Computed values

orthorhombic Ni5Ti in Cmmm; HISS; density of states N(E) averaged over approximately E_F ± 0.2 eV: 0.380 states/eV per atom
monoclinic Zn2BO4H in P21, hole carriers; HSE06+SOC; maximum power factor divided by relaxation time at 300 K: 24 ×10¹⁰ W/(m K² s); maximum power factor divided by relaxation time at 600 K: 36 ×10¹⁰ W/(m K² s); maximum power factor divided by relaxation time at 900 K: 38 ×10¹⁰ W/(m K² s)
triclinic GaCo4Fe7 in P-1; DFT-r2SCAN; G: 97.6 GPa; Young's modulus E: 249 GPa; negative ratio of transverse to axial strain: 0.27; mass density: 8.27 g/cm3; bulk modulus: 183 GPa; A^U: 1.1
monoclinic Mg3Te2Se in Cc, H interstitial (H_i); DFT-HSE06; E(+/−) - E_VBM: 1.47 eV; E_CBM - E(+/−): 1.74 eV
CdZnTe2(100) [zincblende (110)] on InGaSb2(112) [zincblende (110)], coincidence cell 3; r²SCAN+rVV10 (remark: not checked against measurements); valence band offset (CdZnTe2 relative to InGaSb2): -0.66 eV; conduction band offset (CdZnTe2 relative to InGaSb2): 0.61 eV
monoclinic TlK3Cs2F6 in C2/m; DFT-r2SCAN; electron mass parallel to the b-axis: 0.40 m₀; electron mass 19° off the ab-plane normal: 44 m₀
DyAl3 in R-3m, (10-11) surface, ending in half a plane of DyAl over Dy; DFT-r2SCAN; workfunction: 3.44 eV
orthorhombic Cu2GeS2Te in Imm2; r²SCAN-L; cell volume per atom: 21.1 Å3/atom
horváthite-(Y) (NaYCO3F2); DFT-r2SCAN; average on-site IFC (Na): 53 N/m; average on-site IFC (Y): 259 N/m; average on-site IFC (C): 921 N/m; average on-site IFC (O): 404 N/m; average on-site IFC (F): 99 N/m
hexagonal BeKAs in P-6m2; DFT-HSE06; computed band gap E_g: 1.69 eV
cinnabar-type HgSe in P3221; r²SCAN+rVV10; stiffness matrix element C11: 41.9 GPa; stiffness matrix element C12: 10.8 GPa; stiffness matrix element C13: 19.3 GPa; stiffness matrix element C33: 52.0 GPa; stiffness matrix element C44: 19.6 GPa; stiffness matrix element C14: 10.3 GPa
tetragonal ZnPtRhZr in I-4m2; DFT-r2SCAN; minimum Rh–Zn interatomic distance: 2.77 Å; minimum Zr–Pt interatomic distance: 2.77 Å; minimum Zr–Rh interatomic distance: 2.77 Å
orthorhombic MoVSr2O6 in Fmm2; r²SCAN+U; mass density: 5.68 g/cm3
monoclinic HgRbCsBr4 in P21/m; r²SCAN+rVV10 shifted to the HSE06 gap; n(0): 1.82; ion-clamped dielectric constant: 3.30; refractive index n (λ = 589 nm): 1.88; optical anisotropy Δn in the long-wavelength limit: 0.035; double refraction for 589 nm light: 0.039; Abbe no.: 18
SiC(100) [F-43m]/InGaAs2(100) [zincblende (110)] interface; r²SCAN+rVV10; shortest film–substrate distance: 1.83 Å
tetragonal HgLiCsTe2 in I-4m2; DFT-PBEsol; K_0: 21 GPa
LiInPaBr6 in P-31c; r²SCAN+rVV10; volume magnetization μ_0M: 0.038 T
monoclinic CrMn2Na3S6 in C2/m; DFT-r2SCAN; Mn 3d orbital occupancy per atom: 5.2; occupied Mn 3d band centre relative to the VBM: -3.29 eV; Cr 3d orbital occupancy per atom: 4.7; occupied Cr 3d band centre relative to the VBM: -2.34 eV; S 3p orbital occupancy per atom: 4.9; occupied S 3p band centre relative to the VBM: -2.98 eV
monoclinic Sr2VO7P in Cm; DFT-r2SCAN; convex hull distance ΔE_hull: 37 meV per atom; cohesive energy per atom: 5.86 eV atom⁻¹; mass density: 3.58 g/cm3
beta-CdP2 in P43212; r²SCANh; computed direct gap E_g^dir: 2.29 eV; vs expt.: band gap = 2.06 eV (single crystal, 300 K)
2H-cadmium iodide; r²SCAN+rVV10; interlayer slip barrier per unit area: 1.16 meV/Å²; energy barrier for interlayer sliding at the more resistant gap if two exist: 1.16 meV/Å²
monoclinic Cu4KAsS4 in P21; DFT (LDA); heat of formation: -0.42 eV atom⁻¹
orthorhombic Bi3As in Pmm2; r²SCAN+rVV10; minimum Bi–As interatomic distance: 2.81 Å; NN Bi–Bi separation: 2.99 Å
PdS(001) on Te2SO7(010); r²SCAN+rVV10 with HSE06 band edges; valence band offset (PdS relative to Te2SO7): 3.68 eV; conduction band offset (PdS relative to Te2SO7): -0.26 eV
triclinic C34H18O20Sr5 in P-1, neutral C monovacancy (V_C), site 2i at 0.26 0.48 0.58, C-rich; r²SCAN+rVV10; Δμ_tot: 0.0 μB
trigonal CaCO3 (calcium carbonate) in P321; DFT-r2SCAN; ratio of bulk modulus to shear modulus: 3.01; longitudinal sound velocity v_L: 6.66 km s⁻¹; S-wave velocity V_S: 3.20 km s⁻¹; average speed of sound: 3.59 km s⁻¹; T_D: 463 K; minimum lattice thermal conductivity: 1.4 W/(m·K); vs expt.: CaCO3 (R-3c): Debye temperature = 495 K (298 K, from elastic constants, sound velocities); CaCO3 (calcite, R-3c): longitudinal speed of sound = 6.571 km/s (298 K, Hill average of single-crystal stiffnesses, ultrasonic pulse), transverse speed of sound = 3.42 km/s
hexagonal ZnCuHf in P-62m; SevenNet-0 (machine-learned potential); second-order elastic constant C44: 32.98 GPa; Poisson's ratio (Hill): 0.441; polycrystalline longitudinal sound velocity: 3.900 km s⁻¹; aggregate shear-wave velocity V_S: 1.271 km s⁻¹; Debye temperature from elastic wave velocities: 170.8 K
a-SrTiO3, As-on-Ti substitution (As_Ti); DFT-HSE06 (remark: this method missed its lab check; a learned potential made the glass); spread (1σ) across sites of the vertical defect level above E_v for charge 0 to +1: 0.43 eV; spread (1σ) across sites of the vertical defect level above E_v for charge 0 to -1: 0.18 eV; spread (1σ) across sites of the vertical defect level above E_v for charge -1 to 0: 0.22 eV
WS2 in P63/mmc, La migration by the interstitial mechanism, bulk 2H, charge +3; DFT-r2SCAN (remark: r2SCAN's barrier changed by -0.44 eV from the smaller supercell to the larger, so it may not be converged in the cell's size); migration barrier in the (0 0 1) plane: 1.82 eV
PbBi4S7 in Cm; DFT-HSE06; computed band gap E_g: 1.36 eV
triclinic HgAu2GeTeSSe2 in P1; DFT-PBEsol; heat of formation: -0.08 eV atom⁻¹
orthorhombic CuC2N3 (copper(I) dicyanamide) in Cmcm, +1% uniaxial strain along [001]; HSE06+D3; computed E_g (direct): 4.115 eV